The measured ionization energy of Ge is 7.90 eV. In the gas phase, Cf has an ionization energy of 6.28 eV as a free atom. The ionization energy of the Br atom is 11.81 eV. The ionization energy of Se is 9.75 eV.